DFT results

With r2SCAN+rVV10, we obtain for cubic cesium antimonide a bulk elastic modulus of 13 GPa. With DFT-PBEsol, we obtain for niobium (Nb) [No. 229] (at 6 GPa) a bulk elastic modulus of 203 GPa. When Nb (Im-3m) at ambient pressure is measured, the bulk modulus is 170.7 GPa (298 K, ultrasonic pulse superposition). Calculations on KSrBi [P4/nmm] with r2SCAN+rVV10 yield a bulk elastic modulus of 16 GPa. Calculations on tetragonal NiZn with DFT-PBEsol yield a bulk elastic modulus of 173 GPa. With Stillinger-Weber (force field), we obtain for wurtzite cadmium sulfide [No. 186] a bulk elastic modulus of 61 GPa. When it is measured, the bulk modulus is 62.7 GPa (wurtzite). With DFT-r2SCAN, we obtain for TlMo₃Te₃ [No. 176] a bulk elastic modulus of 37 GPa. With DFT-PBEsol, we obtain for ZrIn3N4 [Pm-3m] a bulk elastic modulus of 183 GPa. Calculations on CeScSi [No. 139] with DFT-PBE yield a bulk elastic modulus of 62 GPa. With DFT-PBEsol, we obtain for hcp Zn [P63/mmc] a bulk elastic modulus of 88 GPa. Measurements on it find a bulk modulus of 59.8 GPa (hcp). Calculations on NaLi₂Y₃S₆ [No. 12] with PET-OMAD-S (machine-learned potential) yield a bulk elastic modulus of 45 GPa. Calculations on Na₂LiRh₃O₆ [No. 12] with PET-OMAD-S (machine-learned potential) yield a bulk elastic modulus of 123 GPa. Calculations on ScGa2AlN4 [P-42m] with DFT-PBEsol yield a bulk elastic modulus of 176 GPa.